Sr5(PO4)3F (P63/m) / DFT (r2SCAN) / slope of Eg versus pressure 72.5 meV/GPa / theoretical bandgap volume deformation potential αV -6.04 eV / theoretical volume deformation potential of the minimum direct band gap -6.08 eV / bulk modulus 83.3 GPa
C14H18Cl2HgN2 (P-4b2, tetragonal) / r2SCAN+rVV10 / slope of Eg versus pressure -160 meV/GPa / theoretical bandgap volume deformation potential αV 2.16 eV / theoretical volume deformation potential of the minimum direct band gap 1.17 eV / bulk modulus 13.5 GPa
C5H8FNO2 (P212121, orthorhombic) / r2SCAN+rVV10 / slope of Eg versus pressure 44.6 meV/GPa / theoretical bandgap volume deformation potential αV -1.01 eV / theoretical volume deformation potential of the minimum direct band gap -1.01 eV / bulk modulus 22.6 GPa
CdZnSi2P4 (I-4, tetragonal) / DFT (r2SCAN) / slope of Eg versus pressure -18.2 meV/GPa / theoretical bandgap volume deformation potential αV 1.60 eV / theoretical volume deformation potential of the minimum direct band gap 1.60 eV / bulk modulus 87.7 GPa
Y2OSe2 (Ibam, orthorhombic) / DFT (r2SCAN) / slope of Eg versus pressure -35.8 meV/GPa / theoretical bandgap volume deformation potential αV 3.03 eV / theoretical volume deformation potential of the minimum direct band gap 2.83 eV / bulk modulus 84.7 GPa
Ca3SeO6 (P21/c, monoclinic) / DFT (r2SCAN) / slope of Eg versus pressure 36.4 meV/GPa / theoretical bandgap volume deformation potential αV -4.88 eV / theoretical volume deformation potential of the minimum direct band gap -5.01 eV / bulk modulus 134 GPa
SrAg2(CO3)2 (P-3, trigonal) / r2SCAN+rVV10 / slope of Eg versus pressure 60.2 meV/GPa / theoretical bandgap volume deformation potential αV -2.42 eV / theoretical volume deformation potential of the minimum direct band gap -2.59 eV / bulk modulus 40.2 GPa
Mg2MnO2(BO3) (Pbam) / r2SCAN+U / slope of Eg versus pressure 7.9 meV/GPa / theoretical bandgap volume deformation potential αV -1.31 eV / theoretical volume deformation potential of the minimum direct band gap -1.31 eV / d ln M/d ln V 0.24 / bulk modulus 166 GPa
YFeIrO6 (yttrium iron iridium oxide) (P-31c, trigonal) / r2SCAN+U / slope of Eg versus pressure -7.4 meV/GPa / theoretical bandgap volume deformation potential αV 1.21 eV / theoretical volume deformation potential of the minimum direct band gap 0.84 eV / d ln M/d ln V 0.21 / bulk modulus 164 GPa
C2H10N2O6P2Zn2 (P21/c, monoclinic) / r2SCAN+rVV10 / slope of Eg versus pressure 128 meV/GPa / theoretical bandgap volume deformation potential αV -3.16 eV / theoretical volume deformation potential of the minimum direct band gap -2.59 eV / bulk modulus 24.8 GPa
LaCoS3 (lanthanum cobalt sulfide) (Pnma, orthorhombic) / DFT (r2SCAN) / slope of Eg versus pressure -8.4 meV/GPa / theoretical bandgap volume deformation potential αV 0.81 eV / theoretical volume deformation potential of the minimum direct band gap 0.70 eV / bulk modulus 97.2 GPa
La2CuScS5 (lanthanum copper scandium sulfide) (Cmc21, orthorhombic) / DFT (r2SCAN) / slope of Eg versus pressure -9.9 meV/GPa / theoretical bandgap volume deformation potential αV 0.81 eV / theoretical volume deformation potential of the minimum direct band gap 0.97 eV / bulk modulus 81.7 GPa
AgSnF5 (silver tin fluoride) (C2/c, monoclinic) / DFT (r2SCAN) / slope of Eg versus pressure 186 meV/GPa / theoretical bandgap volume deformation potential αV -1.39 eV / theoretical volume deformation potential of the minimum direct band gap -1.39 eV / bulk modulus 7.5 GPa
Sr6N3I2Cl (P-3m1, trigonal) / r2SCAN+rVV10 / slope of Eg versus pressure -37.8 meV/GPa / theoretical bandgap volume deformation potential αV 1.91 eV / theoretical volume deformation potential of the minimum direct band gap 1.91 eV / bulk modulus 50.6 GPa
β-SnS (Cmcm, orthorhombic) / r2SCAN+rVV10 / slope of Eg versus pressure -124 meV/GPa / theoretical bandgap volume deformation potential αV 4.45 eV / theoretical volume deformation potential of the minimum direct band gap 3.13 eV / bulk modulus 36.0 GPa [experimental value: SnS (Pnma): bulk modulus = 36.6 GPa (synchrotron powder XRD under pressure)]
CaV4O6 (calcium vanadium oxide) (P21/m, monoclinic) / r2SCAN+U / slope of Eg versus pressure -11.9 meV/GPa / theoretical bandgap volume deformation potential αV 2.07 eV / theoretical volume deformation potential of the minimum direct band gap 1.38 eV / d ln M/d ln V 0.32 / bulk modulus 174 GPa
Ba2Y(CO3)2F3 (Pbcn) / DFT (r2SCAN) / slope of Eg versus pressure 17.2 meV/GPa / theoretical bandgap volume deformation potential αV -1.27 eV / theoretical volume deformation potential of the minimum direct band gap -1.18 eV / bulk modulus 74.0 GPa
Ba(BF4)F (Pmn21, orthorhombic) / DFT (r2SCAN) / slope of Eg versus pressure 144 meV/GPa / theoretical bandgap volume deformation potential αV -6.92 eV / theoretical volume deformation potential of the minimum direct band gap -7.32 eV / bulk modulus 48.2 GPa
YAl3O6 (yttrium aluminum oxide) (C2/c, monoclinic) / DFT (r2SCAN) / slope of Eg versus pressure 41.7 meV/GPa / theoretical bandgap volume deformation potential αV -7.09 eV / theoretical volume deformation potential of the minimum direct band gap -7.49 eV / bulk modulus 170 GPa
CH6N8O5 (P21/m) / r2SCAN+rVV10 / slope of Eg versus pressure -179 meV/GPa / theoretical bandgap volume deformation potential αV 3.36 eV / theoretical volume deformation potential of the minimum direct band gap 3.37 eV / bulk modulus 18.8 GPa
C8H10BaN4O8 (P-1, triclinic) / r2SCAN+rVV10 / slope of Eg versus pressure -35.7 meV/GPa / theoretical bandgap volume deformation potential αV 1.04 eV / theoretical volume deformation potential of the minimum direct band gap 1.04 eV / bulk modulus 29.2 GPa
SrBi2O4 (strontium bismuth oxide) (R-3m, rhombohedral) / r2SCAN+rVV10 / slope of Eg versus pressure -64.8 meV/GPa / theoretical bandgap volume deformation potential αV 2.89 eV / theoretical volume deformation potential of the minimum direct band gap 3.70 eV / bulk modulus 44.6 GPa
rhombohedral K2LiAlF6 (R-3m) / DFT (r2SCAN) / slope of Eg versus pressure 140 meV/GPa / theoretical bandgap volume deformation potential αV -7.30 eV / theoretical volume deformation potential of the minimum direct band gap -7.30 eV / bulk modulus 52.1 GPa
ZnS (zinc sulfide) (P3m1, trigonal) / DFT (r2SCAN) / slope of Eg versus pressure 58.8 meV/GPa / theoretical bandgap volume deformation potential αV -4.61 eV / theoretical volume deformation potential of the minimum direct band gap -4.61 eV / bulk modulus 78.4 GPa [experimental value: ZnS (phase not stated): pressure slope of the gap = 57 meV/GPa, bulk modulus = 77.1 GPa]
C14H18BrClN2 (P-1, triclinic) / r2SCAN+rVV10 / slope of Eg versus pressure -89.8 meV/GPa / theoretical bandgap volume deformation potential αV 0.99 eV / theoretical volume deformation potential of the minimum direct band gap 0.92 eV / bulk modulus 11.1 GPa
V(SeO3)2 (P21/c, monoclinic) / r2SCAN+U / slope of Eg versus pressure 46.4 meV/GPa / theoretical bandgap volume deformation potential αV -1.27 eV / theoretical volume deformation potential of the minimum direct band gap -1.62 eV / d ln M/d ln V 0.10 / bulk modulus 27.4 GPa
Sr4Nb2O9 (strontium niobium oxide) (P63/m, hexagonal) / DFT (r2SCAN) / slope of Eg versus pressure 1.3 meV/GPa / theoretical bandgap volume deformation potential αV -0.12 eV / theoretical volume deformation potential of the minimum direct band gap -0.71 eV / bulk modulus 90.2 GPa
Sr3HfGe2O9 (P-3m1, trigonal) / DFT (r2SCAN) / slope of Eg versus pressure 71.1 meV/GPa / theoretical bandgap volume deformation potential αV -13.0 eV / theoretical volume deformation potential of the minimum direct band gap -13.7 eV / bulk modulus 184 GPa
Cu2Ga2TeSe3 (C2, monoclinic) / DFT (r2SCAN) / slope of Eg versus pressure 64.7 meV/GPa / theoretical bandgap volume deformation potential αV -4.21 eV / theoretical volume deformation potential of the minimum direct band gap -4.21 eV / bulk modulus 65.1 GPa
perovskite ErCrO3 / r2SCAN+U (remark: 4f levels left out; 4f moments left out) / slope of Eg versus pressure 3.1 meV/GPa / theoretical bandgap volume deformation potential αV -0.65 eV / d ln M/d ln V 0.25 / bulk modulus 213 GPa
Cs(NH3)NH2 (Pnma) / DFT (r2SCAN) / slope of Eg versus pressure 282 meV/GPa / theoretical bandgap volume deformation potential αV -3.84 eV / theoretical volume deformation potential of the minimum direct band gap -3.84 eV / bulk modulus 13.6 GPa
RbAlO2 (rubidium aluminum oxide) (Fd-3m, cubic) / DFT (r2SCAN) / slope of Eg versus pressure 55.7 meV/GPa / theoretical bandgap volume deformation potential αV -5.62 eV / theoretical volume deformation potential of the minimum direct band gap -5.63 eV / bulk modulus 101 GPa